alpha-MoSi2 (I4/mmm): calculated and measured properties

Density. Calculations give 6.338 g/cm³ with DFT-PBEsol, 6.436 g/cm³ with DFT (LDA), 6.199 g/cm³ with DFT-PBE, 6.3 g/cm³ with DFT (r2SCAN) and 6.33 g/cm³ with r2SCAN+rVV10. Measurements give 6.3 g/cm³ (theoretical (full) density), 6.31 g/cm³ (given as specific gravity), 6.24 g/cm³ (C11, tetragonal, X-ray) and 6260 kg/m³, or 6.26 g/cm³ (C11b).

Debye temperature. Calculations give 362.9 K with CHGNet 0.3.0 (machine-learned potential), 756.5 K with DFT-PBEsol, 750.5 K with WC, 693.5 K with PET-OMAD-S (machine-learned potential) and 768.8 K with DFT (r2SCAN). Measurements give 684 K and 759 K (single crystal, from elastic constants, from pulse-echo elastic constants at room temperature).

Heat capacity at 300 K. Calculations give 64.2 J/(K mol MoSi2) with DFT (r2SCAN). In the lab it is 64.8 J/(mol K) (heat capacity, 298 K), 64.14 J/(mol K) (heat capacity, 300 K) and 15.299 cal/(mol K) (heat capacity, 298 K).

Lattice thermal conductivity at 300 K. Calculations give 40 W/(m K) with DFT (r2SCAN). Measurements give 58.9 W/(m K) (thermal conductivity, C11b).

Volume. Calculations give 13.58 Å³/atom with DFT-PBE, 13.59 Å³/atom with CHGNet 0.3.0 (machine-learned potential), 13.29 Å³/atom with PET-MAD-S 1.6 (machine-learned potential), 13.21 Å³/atom with hybrid DFT (HSE06), 13.52 Å³/atom with BEEF-vdW, 13.45 Å³/atom with WC, 13.28 Å³/atom with DFT-PBEsol, 13.63 Å³/atom with SevenNet-0 (machine-learned potential), 13.22 Å³/atom with PBE0, 14.43 Å³/atom with vdW-DF2, 14.25 Å³/atom with BLYP, 13.36 Å³/atom with DFT (r2SCAN), 13.54 Å³/atom with rev-vdW-DF2 and 13.57 Å³/atom with MACE-MPA-0 (a learned potential that was trained on PBE), at its own relaxed structure and not DFT's. Experiment gives 13.42 Å³/atom (diffraction).

Highest zone-center phonon (calculated without LO-TO splitting). Calculations give 422.7 cm⁻¹ with PET-OMat-S (machine-learned potential), 443.4 cm⁻¹ with DFT (LDA), 411.5 cm⁻¹ with PET-OMAD-S (machine-learned potential), 437 cm⁻¹ with DFT-PBEsol, 423.5 cm⁻¹ with PET-MAD-S 1.6 (machine-learned potential), 423.7 cm⁻¹ with DFT-PBE, 386.8 cm⁻¹ with MACE-MPA-0 (machine-learned potential), 339.8 cm⁻¹ with SevenNet-0 (machine-learned potential), 413.3 cm⁻¹ with optB88-vdW and 441 cm⁻¹ with DFT (r2SCAN). In the lab it is 440 cm⁻¹ (Raman scattering).

Lattice constant a. Calculations give 3.193 Å with r2SCANh, 3.189 Å with PBE0, 3.238 Å with B3LYP, 3.204 Å with DFT (r2SCAN), 3.217 Å with DFT-PBE, 3.203 Å with vdW-DF-cx, 3.188 Å with hybrid DFT (HSE06), 3.192 Å with DFT-PBEsol, 3.289 Å with vdW-DF2, 3.174 Å with DFT (LDA), 3.211 Å with BEEF-vdW, 3.175 Å with HSEsol, 3.191 Å with SCAN and 3.214 Å with rev-vdW-DF2. Measurements give 3.197 Å (tetragonal), 3.208 Å (C11b (MoSi2 type)), 3.2 Å (tetragonal) and 3.203 Å (MoSi2 type).

Poisson's ratio. Calculations give 0.16 with revPBE, 0.155 with PBE0, 0.161 with vdW-DF3-opt2, 0.165 with DFT-PBEsol, 0.167 with DFT (LDA), 0.16 with optB88-vdW, 0.161 with DFT-PBE, 0.159 with HSEsol, 0.156 with DFT (r2SCAN), 0.157 with hybrid DFT (HSE06), 0.141 with vdW-DF2, 0.156 with r2SCAN+D3, 0.156 with r2SCAN+rVV10 and 0.154 with rVV10. Measurements give 0.15 (single crystal, ultrasonic pulse echo at room temperature), 0.165 (tetragonal) and 0.167 (tetragonal, about 96% dense, 6.041 g/cc).

C13. Calculations give 92.3 GPa with vdW-DF-cx, 88.4 GPa with vdW-DF3-opt2, 102 GPa with HSEsol, 88.5 GPa with DFT-PBE, 96.6 GPa with hybrid DFT (HSE06), 96.1 GPa with PBE0, 97.3 GPa with r2SCAN+D3, 61 GPa with vdW-DF2, 96.6 GPa with DFT-PBEsol, 96 GPa with r2SCANh, 100 GPa with DFT (LDA), 87.7 GPa with BEEF-vdW, 81.8 GPa with optB88-vdW and 92.9 GPa with SCAN. In the lab it is 83.8 GPa.

Young's modulus. Calculations give 418 GPa with DFT-PBE, 454 GPa with DFT (LDA), 443.7 GPa with DFT-PBEsol, 413.5 GPa with PET-MAD-S 1.6 (machine-learned potential), 472 GPa with r2SCAN+D3, 396 GPa with optB88-vdW, 474 GPa with hybrid DFT (HSE06), 482 GPa with PBE0, 460 GPa with r2SCAN+rVV10, 347 GPa with vdW-DF2, 454 GPa with DFT (r2SCAN), 431.4 GPa with WC, 424 GPa with BEEF-vdW and 475 GPa with r2SCANh. In the lab it is 420 GPa and 407 GPa (ceramic, sintered).